DFT results

NaMgInBr6 (P-31c) | r²SCAN+rVV10 | me* in the ab plane 0.56 m0 | effective mass of electrons along the crystallographic c axis 0.74 m0
Cu2CdGeTe3S (Cm) | r²SCAN+rVV10 | elastic constant C44 32.5 GPa | elastic constant C55 32.1 GPa | elastic constant C66 15.3 GPa | elastic constant C15 -1.6 GPa | elastic constant C25 1.1 GPa | elastic constant C35 -1.2 GPa
Ba2Ni2Si (R-3m, rhombohedral) | r²SCAN+rVV10 | atomic volume 26.2 A^3/atom
V14MoIr (P4/mmm) | r²SCAN (remark: metallic, and in good metals electrons carry most of the heat) | longitudinal sound velocity 5.82 km s⁻¹ | vt 2.45 km s⁻¹ | average elastic wave velocity vm 2.77 km s⁻¹ | Debye temperature 348 K | κ_min 1.1 W/(m K)
Mg3IrSn3 (P63/mmc, hexagonal) | r²SCAN | volume-specific absorption cross-section σ_abs/V of a small sphere in H₂O (400–700 nm) 14 μm²/μm³ | volume-specific absorption cross-section σ_abs/V of a small sphere in H₂O (700–1350 nm) 3.4 μm²/μm³
Ti2NbMo2ReRu (Pnma) | r²SCAN | average energy of a set of vacancies 3.01 eV
K2TiW3O12 (R-3m) | r²SCAN | energy above the hull (EAH) 26 meV/atom | atomization energy per atom 6.09 eV per atom | calculated density 5.39 g/cc | spin-orbit-corrected formation energy per atom -2.502 eV per atom
Be4Sn4P4Bi3Sb (P1, triclinic) | HSE12 | computed E_gap 0.64 eV
KHSO5·H2O (C2/c, monoclinic) | r²SCAN+rVV10 | density of states effective mass of holes 16 m0 | NV (300 K) 1.6e+21 per cm³ | energy offset between the first and second valence bands 0.00 eV
Rb4Li2BiSb (Amm2) | GGA-PBEsol | atomic volume 39.1 A^3/atom
Ra2CaPaO6 (C2/m, monoclinic) | HSE06 | computed E_gap 0.00 eV
Y6RuSb2 (P-62m, hexagonal) | r²SCAN+rVV10 | calculated density 5.99 g/cc
CuGaAl4Se8 (P-42m, tetragonal) | r²SCAN | computed Eg^dir 1.41 eV
LuScMn2Si2 (P21/c, monoclinic) | r²SCAN | spin-spiral energy gain over the lowest collinear state 0.0 meV per magnetic atom | spin-spiral twist rate q 0 ° per nm | deviation from collinearity of the nearest mutually rotated spins in the spin spiral 0.00 degrees
HgGa2Se2, slab cut parallel to the (010) plane, about 9 Å thick ({11-20} on the underlying hexagonal axes), with Te for the outermost Se | HSE06 | ionization energy 5.02 eV
CsErZnTe3 (Cmcm, orthorhombic) | r²SCAN+rVV10 | atomic volume 35.0 A^3/atom [experiment: volume 35.01 Å³/atom (153 K, diffraction)]